{"formula": "K5P2Au (P63/mmc, Z = 2, diffraction)", "source": "experimental", "cell volume V [Å³]": 514.9}
{"formula": "CeIrIn (P-62m, Z = 3)", "source": "experimental", "cell volume V [Å³]": 201.7}